Simulation summary

At the AM05 level, Pb4SnS3Se2 [I4/mmm] (+2% uniaxial strain along [110], other dimensions held) shows a calculated smallest direct gap of 0.236 eV.
At the HSE06 level, AgLuS2 [R-3m] shows a calculated smallest direct gap of 3.498 eV.
According to evGW0@r2SCAN, CrAl [Fd$\bar{3}$m] (+3% equibiaxial strain in (110)) has a calculated smallest direct gap of 0.967 eV.
According to LDA, Li$_{2}$AgAuZrS$_{4}$ [I222] has a calculated smallest direct gap of 1.852 eV.
At the HSE06 level, Ca2ZrSnN4 [P2/m] (at 4 GPa) shows a calculated smallest direct gap of 2.239 eV.
According to HSE06, Sc$_{2}$ZnGeO$_{6}$ [R3] has a calculated smallest direct gap of 5.311 eV.
According to PBEsol, CaMg$_{2}$PBi [P3m1] has a calculated smallest direct gap of 0.624 eV.
According to HSE06+D3(BJ), Mg2Ga2Se3Te2 [P-3m1] (on the lattice of Mg2Al2Se3Te2) has a calculated smallest direct gap of 2.197 eV.
According to DSH, CdI2-type nickel(IV) oxide (shear strain of +2.4% between the [1$\bar{1}$00] and [0001] directions) has a calculated smallest direct gap of 3.453 eV.
According to HSEsol, HfSn2SSe5 [P3m1] has a calculated smallest direct gap of 1.648 eV.
According to SCAN+rVV10, Ca$_{4}$PCl$_{5}$ [C2/m] (-2% [100] uniaxial strain) has a calculated smallest direct gap of 2.295 eV.
According to HSE06, the (11-20) surface of RbLi2BiCl6 [R-3] (9.9 Å film) has a calculated smallest direct gap of 4.515 eV.
At the r2SCAN0 level, Zn3In2O6 [R3m] (+3% biaxial strain in the (0001) plane) shows a calculated smallest direct gap of 3.233 eV, an energy relative to the unstrained cell of 20.97 meV/atom and a mean in-plane stress, positive in tension of 8.440 GPa. Measurements on unstrained Zn3In2O6 (lamellar, wurtzite-type ZnO slabs interspersed with InO3 lamella, R-3m) find a band gap of 2.6 eV.
At the HISS level, an Ag$_{2}$HgGeSSe$_{3}$(010) slab [Cm] (thickness t = 16.6 Å) shows a calculated smallest direct gap of 1.748 eV.
According to HSE06, ZnO (zinc monoxide) [R3m] has a calculated smallest direct gap of 2.476 eV. Measurements on ZnO (P63mc) find a band gap of 3.44 eV.
At the r2SCANh level, wurtzite-derived beta-copper(I) gallium oxide (remark: doubtful) shows a calculated smallest direct gap of 0.648 eV. As measured, CuGaO2 (Pna21) has a band gap of 1.47 eV (powder, diffuse reflectance absorption edge).